Simulation summary

[HSE06] PbGe (P63mc): theoretical E_gap = 0.00 eV
[r²SCAN with HSE06 band edges] Sr2MgH6 (P-3m1), Vac_H, atomic chemical potentials pinned by the products of host decomposition: formation energy at the VBM for charge state +1 = -1.78 eV, formation energy at the VBM for charge state 0 = 0.79 eV, formation energy at the VBM for charge state -1 = 4.00 eV
[rVV10] C4H6N2S2Sn (Pmmn): V/N = 13.7 Å3/atom [lab value: volume = 13.92 Å³/atom (174 K, diffraction)]
[r²SCAN+SOC] Cs2Te5 (Cmcm), CB electrons (remark: The undoped crystal's own electrons and holes change the coefficient by 10 μV/K or more up to 10¹⁸ per cm³ at 600 K and up to 10¹⁹ at 900 K, and the second set's often at heavier doping and lower temperature too. Those values hang on the gap, and on giving electrons and holes the same relaxation time. r2SCAN usually makes a gap too narrow. HSE06 gives these bands a gap of 0.83 eV): Seebeck coefficient S at T = 600 K and doping concentration 1e+18 cm⁻³ = -473 μV K⁻¹, Seebeck coefficient S at T = 600 K and doping concentration 1e+19 cm⁻³ = -369 μV K⁻¹, Seebeck coefficient S at T = 600 K and doping concentration 1e+20 cm⁻³ = -191 μV K⁻¹, Seebeck coefficient S at T = 600 K and doping concentration 1e+21 cm⁻³ = -70 μV K⁻¹
[r²SCAN+U] BaMnTaO5 (C2/m): volumetric mass density = 7.40 g/cc, ΔE vs. competing phases = 18 meV per atom
[PBEsol] NiInCu2 (I-4m2): electronic DOS in a window of about ±0.2 eV centered on the Fermi energy = 0.456 states/eV per atom, avg. Fermi velocity vF = 7.089 10⁵ m/s, Hill shear modulus = 41.27 GPa, VRH-averaged elastic modulus E = 113.4 GPa, C11 = 181.4 GPa, C12 = 123.8 GPa
[r2SCAN] Li3GeAs3Te7 (P1): volumetric mass density = 5.22 g/cc, cohesive energy of the solid = 2.72 eV/atom
[PBEsol] TiZn5Sb (P4/mmm): V/N = 16.9 Å3/atom